First-principles data

crystal  symmetry  system  lab value  functional  remark  result
Co4 P12 Yb1  Im3̄, #204  -  -  r2SCAN  -  energy above the convex hull 69 meV per atom; cohesion energy 4.18 eV per atom; DOS at E_F 0.47 per eV per atom; bare Sommerfeld coefficient 19.0 mJ/(mol K²); density ρ 5.55 g/cc; formation energy E_f calculated with spin–orbit coupling (SOC) -0.553 eV per atom
cubic perovskite CsAuCl₃  -  -  -  r2SCAN+rVV10  -  energy above the convex hull 45 meV per atom; cohesion energy 2.98 eV per atom; DOS at E_F 0.18 per eV per atom; bare Sommerfeld coefficient 2.15 mJ/(mol K²); density ρ 5.44 g/cc; formation energy E_f calculated with spin–orbit coupling (SOC) -1.274 eV per atom
cubic SrVO3  Pm-3m  -  Sommerfeld coefficient = 8.2 mJ/(mol K²) (from about 0.5 to 20 K, by heat-pulse calorimetry, on a polycrystal)  PBEsol+DMFT at 600 K, paramagnetic  -  DMFT mass enhancement 1.65; Sommerfeld constant per formula unit calculated within DMFT 7.8 mJ/(mol K²); maximum instantaneous local moment along a single axis (DMFT) 1.58 μ_B; largest long-time local moment (z component, paramagnetic DMFT) 0.39 μ_B; paramagnetic DMFT band gap 0.0 eV
La1 Te3 Y1  Pnma, #62  -  -  r2SCAN, harmonic  -  upper-to-lower edge frequency ratio of the lowest phonon band gap (r2SCAN, 1 if no gap) 1; E_ZPE (r2SCAN) 19.2 meV per atom; r2SCAN vibrational entropy at 298 K 221.0 J/(mol K); C_V per unit volume at 298 K (r²SCAN, harmonic) 1.243 MJ/(m³·K)
amorphous Al52B25Si23 oxide  -  -  -  r2SCAN+rVV10  a learned potential made the glass  vibrational entropy at 300 K 1.62 k_B per atom; zero-point energy 104 meV per atom
Al2 As1 Sb1  I4̄2d, #122  -  -  r2SCAN+rVV10  -  heat capacity at constant volume (50 K) 24.8 J/(mol K); heat capacity at constant volume (100 K) 50.4 J/(mol K); heat capacity at constant volume (200 K) 79.2 J/(mol K); heat capacity at constant volume (298 K) 89.2 J/(mol K); heat capacity at constant volume (600 K) 96.8 J/(mol K); heat capacity at constant volume (1000 K) 98.8 J/(mol K)
Ga1 In3 Sr4  Pmm2, #25  -  -  r2SCAN  -  energy above the convex hull 23 meV per atom; cohesion energy 2.68 eV per atom; DOS at E_F 0.52 per eV per atom; bare Sommerfeld coefficient 9.68 mJ/(mol K²); density ρ 4.63 g/cc
Au6 Cu3 Ga2  P1̄, #2  -  -  r2SCAN  -  energy above the convex hull 41 meV per atom; cohesion energy 3.52 eV per atom; DOS at E_F 0.27 per eV per atom; bare Sommerfeld coefficient 7.0 mJ/(mol K²); density ρ 14.53 g/cc; formation energy E_f calculated with spin–orbit coupling (SOC) -0.080 eV per atom
In2 O1 Ti6  C2/m, #12  -  -  r2SCAN, harmonic  -  r2SCAN vibrational entropy at 298 K 249.3 J/(mol K); r2SCAN frequency of the highest-lying Γ phonon before the LO-TO correction 477 1/cm; r²SCAN minimum phonon frequency (negative if imaginary, otherwise set to 0) 0 1/cm; r2SCAN-calculated lowest optical vibrational frequency at Γ (minus sign for imaginary modes) 98 1/cm; average phonon frequency ⟨ω⟩ calculated with r2SCAN 217 1/cm; E_ZPE (r2SCAN) 40.4 meV per atom
RuTeF  P3m1  -  -  PBEsol+DMFT  -  electronic specific heat coefficient 13.371 mJ/(mol K²)
Al1 Mn1 Ru1 V1  P4mm, #99  -  -  r2SCAN  -  energy above the convex hull 112 meV per atom; cohesion energy 4.88 eV per atom; DOS at E_F 0.77 per eV per atom; bare Sommerfeld coefficient 7.28 mJ/(mol K²); density ρ 7.17 g/cc
PtIrTe3  R-3m  -  -  r2SCAN+rVV10  -  energy above the convex hull 50 meV per atom; cohesion energy 4.57 eV per atom; DOS at E_F 0.53 per eV per atom; bare Sommerfeld coefficient 6.25 mJ/(mol K²); density ρ 10.78 g/cc; formation energy E_f calculated with spin–orbit coupling (SOC) -0.316 eV per atom
amorphous 23.5Y₂O₃–44.4ZnO–32.1SiO₂ (mol%)  -  -  -  r2SCAN+rVV10  a learned potential made the glass  vibrational entropy at 300 K 2.39 k_B per atom; zero-point energy 72.6 meV per atom
Cu2Al2Te3S  C2  -  -  r2SCAN+rVV10  -  vibrational entropy at 50 K 39.2 J/(mol K); vibrational entropy at 100 K 104.0 J/(mol K); vibrational entropy at 200 K 205.6 J/(mol K); vibrational entropy at 298 K 276.8 J/(mol K); vibrational entropy at 600 K 409.6 J/(mol K); vibrational entropy at 1000 K 510.4 J/(mol K)
Ga2 Sc5 Sn1  I4/mcm, #140  -  -  r2SCAN  -  energy above the convex hull 0.0 meV per atom; cohesion energy 4.29 eV per atom; DOS at E_F 0.66 per eV per atom; bare Sommerfeld coefficient 12.40 mJ/(mol K²); density ρ 4.63 g/cc; formation energy E_f calculated with spin–orbit coupling (SOC) -0.656 eV per atom
C3 Mo2 Ta2  C2/m, #12  -  -  PBEsol+DMFT  -  electronic specific heat coefficient 7.308 mJ/(mol K²)
Sr2GaTeSe5  Cmc21  -  -  r2SCAN+rVV10  -  energy above the convex hull 92 meV per atom; cohesion energy 3.75 eV per atom; DOS at E_F 0.07 per eV per atom; bare Sommerfeld coefficient 1.62 mJ/(mol K²); density ρ 5.20 g/cc; formation energy E_f calculated with spin–orbit coupling (SOC) -1.197 eV per atom
Zn2SnSiP4  I-4  -  -  r2SCAN  -  heat capacity at constant volume (50 K) 39.2 J/(mol K); heat capacity at constant volume (100 K) 88.0 J/(mol K); heat capacity at constant volume (200 K) 148.8 J/(mol K); heat capacity at constant volume (298 K) 172.8 J/(mol K); heat capacity at constant volume (600 K) 192.0 J/(mol K); heat capacity at constant volume (1000 K) 196.8 J/(mol K)
Sc6B2InSn  Fm-3m  -  -  PET-OMAD-S (machine-learned potential)  -  average linear CTE at 300 K 9.020 10⁻⁶/K; average Grüneisen parameter at 300 K 1.139; heat capacity at 300 K under constant pressure 222.9 J/(mol K); entropy at 298.15 K 292.9 J/(mol K)
ScIrIn  P-62m  -  -  r2SCAN  -  energy above the convex hull 50 meV per atom; cohesion energy 5.25 eV per atom; DOS at E_F 0.60 per eV per atom; bare Sommerfeld coefficient 4.26 mJ/(mol K²); density ρ 10.47 g/cc; formation energy E_f calculated with spin–orbit coupling (SOC) -0.726 eV per atom
TiTa3Co2  Fmm2  -  -  r2SCAN  -  energy above the convex hull 59 meV per atom; cohesion energy 6.50 eV per atom; DOS at E_F 0.82 per eV per atom; bare Sommerfeld coefficient 11.64 mJ/(mol K²); density ρ 13 g/cc; formation energy E_f calculated with spin–orbit coupling (SOC) -0.179 eV per atom
Bi1 In1 Ni1  F4̄3m, #216  keeping the InNiSb lattice  -  PBEsol+DMFT  -  electronic specific heat coefficient 3.000 mJ/(mol K²)
Ca1 O7 Ti2 Zn2  Imm2, #44  -  -  r2SCAN  -  vibrational entropy at 50 K 14 J/(mol K); vibrational entropy at 100 K 56 J/(mol K); vibrational entropy at 200 K 151 J/(mol K); vibrational entropy at 298 K 234 J/(mol K); vibrational entropy at 600 K 414 J/(mol K); vibrational entropy at 1000 K 560 J/(mol K)
Au2 Ga2 La1 Mg1  P3̄m1, #164  -  -  r2SCAN  -  energy above the convex hull 24 meV per atom; cohesion energy 3.74 eV per atom; DOS at E_F 0.47 per eV per atom; bare Sommerfeld coefficient 6.60 mJ/(mol K²); density ρ 9.29 g/cc; formation energy E_f calculated with spin–orbit coupling (SOC) -0.733 eV per atom